First-principles data

Sr$_{2}$Zn$_{2}$SnN$_{4}$ (R-3m, No. 166); r2SCAN; atomic volume 13.9 Å³/atom
HfTi$_{2}$N$_{2}$ (Cmmm, No. 65); r2SCAN; mass density 8.18 g/cm³; energy relative to the most stable decomposition products 214 meV atom⁻¹; energy of cohesion 6.52 eV per atom; electronic DOS g(E$_{F}$) 0.48 per eV per atom
PtPdGeSi (Pmn2$_{1}$, No. 31), (100) surface plane, 7.1 Å film; MACE-MPA-0 (machine-learned potential); surface energy γ 1.22 J/m²
Tl2PtBr4 (Cmmm); rev-vdW-DF2; atomic volume 33.1 Å³/atom
MgNi8 (P4/mmm); r2SCAN; mass density 8.26 g/cm³; energy relative to the most stable decomposition products 49 meV atom⁻¹; energy of cohesion 4.33 eV per atom; electronic DOS g(E$_{F}$) 0.92 per eV per atom
paraelectric antimony sulphoiodide (Pnma, No. 62); HSE06; calculated E$_{gap}$ 2.20 eV [expt.: band gap 1.89 eV (paraelectric orthorhombic Pnma, single crystal, 300 K, optical absorption spectroscopy)]
LiCo$_{2}$Se$_{4}$ (P-3m1, No. 164); isotropic Eliashberg theory in PBEsol; superconducting transition temperature from isotropic Eliashberg theory 0.0 K
InGa$_{2}$AlP$_{4}$ (P-4m2, No. 115); GW (G0W0 from PBE); calculated E$_{gap}$ 1.98 eV
fluorite-type copper dialuminide (Fm-3m, No. 225); PBEsol (remark: without LO-TO splitting); maximum zone-center phonon frequency (no LO-TO splitting) 289 cm⁻¹
wurtzite gallium mononitride, -0.75% biaxial strain in the (0001) plane; PBE; energy relative to the unstrained structure 1.996 meV atom⁻¹; mean in-plane stress (negative in compression) -3.121 GPa
TaON (Pca21); r2SCAN; shear modulus 130 GPa; Young's modulus of elasticity 338 GPa
SrYb$_{2}$I$_{6}$ (P-62m, No. 189); r2SCAN+rVV10; calculated E$_{gap}$ 1.04 eV
CaLaI$_{4}$ (Imma, No. 74), no spin; r2SCAN+rVV10; mass density 4.69 g/cm³; energy of cohesion 3.72 eV per atom; electronic DOS g(E$_{F}$) 0.412 per eV per atom
wurtzite ZnO (P63mc), +3.6% biaxial strain in the (0001) plane; PBEsol; effective mass of electrons 0.13 m0 [expt.: unstrained ZnO (P63mc): electron mass 0.28 m_e (density-of-states)]
Na$_{2}$AgP (Cmcm, No. 63); PET-OMAD; (∂P/∂T)_V at room temperature (MLIP) 2.19 MPa/K
rock-salt SrSe (Fm-3m), -1.6% uniaxial strain along [110]; PBEsol; harmonic average of the effective mass of holes over crystal directions 0.401 m0; G$_{Hill}$ 29.66 GPa; VRH-averaged elastic modulus E 73.50 GPa; energy relative to the unstrained structure 1.573 meV atom⁻¹; σ$_{uniaxial}$ (tensile > 0) -1.023 GPa
LiPo (Fm-3m, No. 225); r2SCAN+rVV10; calculated E$_{gap}$ 0.00 eV
RhPt$_{2}$Bi$_{3}$ (P3m1, No. 156), no spin; r2SCAN+D4; atomic volume 23.3 Å³/atom
LaMg2 (Fd-3m); PBEsol; mass density 3.812 g/cm³; mean distance to the closest neighbouring atom 3.245 Å; lattice parameter a 8.678 Å; mean distance between the magnesium site and the 6 closest atoms 3.068 Å [expt.: density 3.677 g/cm³, a = 8.774 Å (C15)]
Hg$_{2}$Sb$_{4}$O$_{5}$Br$_{4}$ (P2$_{1}$/c, No. 14); r2SCAN; atomic volume 26.0 Å³/atom
melilite-type Ca$_{2}$ZnGe$_{2}$O$_{7}$; r2SCAN+rVV10; net magnetic moment μ 0.00 Bohr magnetons per atom
β-Sn (I41/amd), +2.4% biaxial strain in the (001) plane; r2SCAN (remark: doubtful); energy relative to the unstrained structure 6.985 meV atom⁻¹
cubic zirconium(IV) carbide, at 8 GPa; PET-OMAD-S (machine-learned potential); G$_{Hill}$ 152.4 GPa; VRH-averaged elastic modulus E 376.5 GPa; elastic stiffness constant C$_{11}$ 540.6 GPa; elastic stiffness constant C$_{12}$ 85.06 GPa; elastic stiffness constant C$_{44}$ 115.9 GPa; Poisson's ratio (Voigt–Reuss–Hill average) 0.235 [expt.: ZrC (Fm-3m) at ambient pressure: shear modulus 166 GPa (polycrystal, 298 K); ZrC (cubic, Fm-3m) at ambient pressure: Young's modulus 407 GPa (293 K, polycrystal average from single-crystal data), C11 472 GPa (single crystal, 298 K), Poisson's ratio 0.19; ZrC (rock salt (B1), Fm-3m) at ambient pressure: C12 100 GPa; ZrC (rock salt, Fm-3m) at ambient pressure: C44 159.3 GPa (single crystal)]
LuYSb$_{2}$ (R-3m, No. 166); r2SCAN+rVV10; mass density 7.37 g/cm³; energy relative to the most stable decomposition products 1 meV atom⁻¹; energy of cohesion 4.94 eV per atom; electronic DOS g(E$_{F}$) 0.11 per eV per atom